Computed values

Compound; Symmetry; System; Method; Remark; Result; experimental value
Zr6In2C; #123; -; r2SCAN; -; volume 20.6 Å³/atom; -
W2Rh5Pt; #38; -; r2SCAN; -; calculated band gap with spin-orbit coupling 0.00 eV; -
chalcopyrite lithium indium telluride; -; -; r²SCAN+rVV10; -; "gap slope with pressure 88.9 meV/GPa; calculated gap slope with log volume -2.47 eV; calculated least direct gap slope with log volume -2.47 eV; hydrostatic bulk modulus 27.8 GPa"; -
MgMnRu4Ga2; P4/mmm; P4/mmm order with 33% unlike pairs; OFR2; -; "density of states within about 0.4 eV of the Fermi level 0.838 states/eV per atom; spin polarisation near the Fermi level 13.31 %; largest spin moment on one atom 2.667 μB"; -
VO2 (vanadium dioxide); #2; -; r²SCAN+U; -; volume 11.4 Å³/atom; VO2 (P21/c): volume = 9.84 Å³/atom (diffraction)
Zr2Ga3; #43; dilute Fe impurity; r2SCAN; "it replaces Ga; with a chemical potential of -0.53 eV for the replaced atom"; heat of solution from its element 0.56 eV; -
ZnBe2S3; #43; Al_Zn center, in the growth that favours it most; r²SCAN with HSE06 band edges; further charges may be stable; formation energy with Fermi level in mid gap -0.03 eV; -
HfTiTa2Ge2; #99; -; HISS; -; "density of states within about 0.4 eV of the Fermi level 0.347 states/eV per atom; energy of mixing from HfTaGe and TiTaGe in the P4/nmm structure 10.93 meV/atom"; -